Calculated properties

delafossite AgScO$_{2}$ (space group R$\bar{3}$m), neutral Ag monovacancy (V$_{Ag}$); r2SCAN meta-GGA; change in total cell magnetization due to one vacancy 0.00 μB
ZnO (space group F-43m), +2.4% uniaxial strain along [110]; DFT-LDA; atomic volume 11.6 Å³ per atom [lab value: unstrained ZnO (P63mc): volume = 11.90 Å³/atom (298 K, diffraction)]
NaAsS$_{2}$ (space group C2/c); r²SCAN, of the electrons alone; RI 2.545
demicheleite-(Cl) (BiSCl); HSE06 hybrid DFT; theoretical bandgap 2.59 eV [lab value: band gap = 1.89 eV (SbSI type)]
Lu2Sn2O7 (space group Fd-3m); HSE06 hybrid DFT; theoretical bandgap 4.46 eV
B1 TiC, +3% biaxial strain in the (111) plane, other dimensions held; PET-OMat-S (machine-learned potential); frequency of the lowest Γ-point optical mode (negative values denote imaginary frequencies) 407.4 cm^-1
ordered K$_{0.5}$Li$_{0.5}$HgAs (space group P$\bar{3}$m1); HSE06 hybrid DFT; theoretical bandgap 0.00 eV
SbAsTe2Se (space group R3m); r²SCAN+D4; formation energy -0.11 eV per atom
PrFe$_{2}$Si$_{2}$ (space group I4/mmm), no spin; r2SCAN meta-GGA; formation energy -0.42 eV per atom
KTaN$_{2}$ (space group I$\bar{4}$2d); HSE06 hybrid DFT; atomic volume 18.5 Å³ per atom
solid solution of 10 mol% GaSb in AlSb, Zn-doped at a level of 10^19.9 cm⁻³, after growth at 500 °C with anion share 0.55; VASP (PBEsol); base-10 logarithm of the hole concentration per cm³ 19.90; log₁₀ of the charge carried by compensating defects in e per cm³ 14.37; log10 of the solubility limit in cm⁻³ 20.14; solute supersaturation Δμ -0.0949 eV
BiBr$_{3}$ (space group C2/m); HSE06+D3; magnetic moment per atom 0.00 μ_B/atom
NaAlF$_{4}$ (space group Cmcm); r2SCAN meta-GGA; crystallographic density D$_{x}$ 2.98 g/cm3; energy of cohesion 4.97 eV per atom
CaNi$_{2}$As$_{2}$ (space group I4/mmm); r²SCAN+rVV10; atomic volume 16.1 Å³ per atom
A15 V$_{3}$Pt; PET-OMAD-S (machine-learned potential); formation energy -0.45 eV per atom
Ag$_{2}$PbBr$_{4}$ (space group Cccm), no spin; r2SCAN meta-GGA; formation energy -0.68 eV per atom
ordered Cs$_{0.75}$Na$_{0.25}$I (space group Pm$\bar{3}$m); DFT (PBEsol); polycrystalline transverse sound velocity 1.129 km s⁻¹; Debye characteristic temperature from elastic data 100.8 K
CsFe$_{2}$F$_{6}$ (space group Fd$\bar{3}$m); r2SCAN meta-GGA; crystallographic density D$_{x}$ 4.14 g/cm3; energy of cohesion 4.43 eV per atom; N(E$_{F}$) 0.45 per eV per atom
TiTa$_{3}$Al$_{2}$C$_{2}$ (space group P3m1), on the lattice of TiW3Al2C2; DFT (PBEsol); nearest-neighbor distance averaged over all atoms 2.271 Å; avg. NN distance at the Ta site (3 neighbors) 2.137 Å
Na$_{2}$PdSe$_{2}$ (space group Immm); r²SCAN+rVV10; theoretical bandgap 0.42 eV
BaAlSn (space group P-6m2); r2SCAN meta-GGA; crystallographic density D$_{x}$ 4.80 g/cm3; energy relative to competing phases 10 meV atom⁻¹; energy of cohesion 3.53 eV per atom; N(E$_{F}$) 0.51 per eV per atom
lonsdaleite Si, +0.8% uniaxial strain along [11-20]; DFT (PBEsol) (remark: without LO-TO splitting); highest phonon wavenumber at q = 0 (without LO–TO splitting) 502 cm^-1 [lab value: unstrained Si (4-layer polytype, P63/mmc): highest zone-centre phonon = 516 cm⁻¹ (powder, Raman at room temperature)]
Tl2Si2O7 (space group C2/m); r2SCAN meta-GGA; electron effective mass 0.33 m0
PbLaSbO$_{6}$ (space group P312); HSE06 hybrid DFT; atomic volume 14.8 Å³ per atom
rocksalt LaAs; DFT (PBEsol); bulk modulus 71 GPa [lab value: bulk modulus = 92 GPa]
SrOsO2N (space group P2/m); r2SCAN meta-GGA (remark: the magnetic order is undecided); max. atomic moment 0.21 μB; magnetization 0.00 T; magnitude of the spin polarization at the Fermi level 0.0 %; FM stabilisation energy against the most favourable competing order -3 meV per magnetic atom
Cs$_{2}$BiCrF$_{6}$ (space group I4/mmm); r²SCAN+U; formation energy -2.63 eV per atom
Rh$_{2}$GaPb (space group P6$_{3}$/mmc); r2SCAN meta-GGA; atomic volume 17.4 Å³ per atom
VMn2Si6 (space group C222); r2SCAN meta-GGA; atomic volume 11.8 Å³ per atom
Li$_{17}$Sr$_{6}$Ni$_{6}$ (space group Fm$\bar{3}$m); r2SCAN meta-GGA; crystallographic density D$_{x}$ 2.72 g/cm3; energy relative to competing phases 144 meV atom⁻¹; energy of cohesion 2.13 eV per atom; N(E$_{F}$) 0.37 per eV per atom
YAuTe2 (space group P-3m1); r²SCAN+rVV10; formation energy -0.91 eV per atom
Pb$_{3}$Bi$_{2}$O$_{3}$ (space group P2$_{1}$/m), species: O2; rev-vdW-DF2; negative of the reaction energy for O$_{2}$ uptake 4.40 eV per molecule; O$_{2}$ uptake by weight in the first reaction step 4.4 %